Calculated properties

We ran r²SCAN on ScPdAl3 [Pnma] and found that its ratio of absorption cross-section to particle volume for a small sphere suspended in water at wavelengths of 400 to 700 nm is 15 μm²/μm³ and its ratio of absorption cross-section to particle volume for a small sphere suspended in water at wavelengths of 700 to 1350 nm is 5.7 μm²/μm³.
When TaAlPt4 [F-43m] is calculated with HISS, the lowest ω_opt(Γ) (< 0 if imaginary) is -111.5 cm-1.
We ran HSE06+D3 on AgCuHgSiSe4 [I-4] and found that its net magnetization is 0.00 μB/atom.
When PdAu2F8 [P21/c] is calculated with r²SCAN, the net magnetization is 0.00 μB/atom.
When cubic YP(100) deposited on hexagonal ScB2(11-20) is calculated with r²SCAN+rVV10, the work of interfacial separation is 1.70 J m-2, the shortest interatomic distance across the interface is 2.00 Å and the contact potential difference is 0.257 eV.
We ran HSE06 on a Rh atom occupying a Zn lattice site in ZnInGaO4 [R3m] (remark: further charges may be stable) and found that its E_ZPL (electron capture, initial charge +2) is 1.90 eV, its Franck-Condon shift dFC for capture of an electron by a center of charge +2 is 1.10 eV, its avg. phonon energy (e⁻ capture at q = +2) is 73 meV, its Huang–Rhys factor (lower bound) for electron capture in the +2 charge state is 15.1, its classical electron capture barrier ΔEb (initial charge +2) is 0.15 eV and its luminescence peak if a centre of charge +2 captures an electron radiatively is 0.80 eV.
We ran r²SCAN with HSE06 band edges on a C atom occupying an O lattice site in double perovskite Ca3WO6 (site 4e at 0.26 0.73 0.43, in the growth that favours it most) and found that its defect formation energy at the valence band maximum (q = +4) is -7.45 eV, its defect formation energy at the valence band maximum (q = +3) is -4.24 eV, its defect formation energy at the valence band maximum (q = +1) is 1.44 eV, its defect formation energy at the valence band maximum (q = 0) is 4.63 eV, its defect formation energy at the valence band maximum (q = -1) is 7.86 eV and its defect formation energy at the valence band maximum (q = -2) is 10.85 eV.
When K2BaPu2O7 [I4/mmm] is calculated with r²SCAN+U, the plutonium 5f occupation number per atom is 4.7, the Pu 5f-band center vs. VBM (occupied states) is -1.77 eV, the oxygen 2p occupation number per atom is 4.8 and the O 2p-band center vs. VBM (occupied states) is -2.36 eV.
We ran r²SCAN on K2CuVSe2S2 [C2] (temperature: 300) and found that its c-axis κ_lat at 300 K from first-principles Boltzmann transport (r²SCAN) is 0.92 W/m-K.
When Ca(OH)2 [P-3m1] is calculated with PBE0, the single-crystal elastic constant C33 is 28.2 GPa, the single-crystal elastic constant C44 is 8.8 GPa and the single-crystal elastic constant C66 is 35.8 GPa. Experiment gives it a C33 of 33.6 GPa (portlandite, single crystal, Brillouin spectroscopy), a C44 of 12 GPa (single crystal, Brillouin scattering) and a C66 of 36.3 GPa (single crystal, Brillouin scattering).
We ran PET-OMat-S (machine-learned potential) on CdIn2SiN4 [I-42m] and found that its lowest ω_opt(Γ) (< 0 if imaginary) is 115.0 cm-1.
We ran a dielectric-dependent hybrid+SOC on β-Al1.25Ga0.75O3/β-Al0.5In0.5GaO3 on β-Ga2O3(010) (remark: this method failed a lab check: barrier for holes) and found that its valence band lineup (first layer measured from the second layer) is -0.293 eV.
We ran r²SCAN on D022 NbAl3 [I4/mmm] (-1.5% uniaxial strain along [100], other dimensions held) and found that its mean density of states in a window of roughly ±0.2 eV centred on EF is 0.143 states/eV per atom, its E_strain is 3.007 meV/atom and its σ_uniaxial (tensile > 0) is -4.138 GPa.
We ran r²SCAN on the (331) surface of Ba2HgGe [Fm-3m] and found that its γ_surf is 0.51 J m-2.
We ran r²SCAN on the (10-11) surface of Nb3N2 [R-3c] (6.5 Å film) and found that its E_vac − EF is 3.27 eV.
We ran r²SCAN+rVV10 on Fr2EuBr4 [I4/mmm] and found that its energy above the ground-state hull is 28 meV/atom, its mass density is 4.90 g/cc and its SOC-corrected formation energy is -2.118 eV atom⁻¹.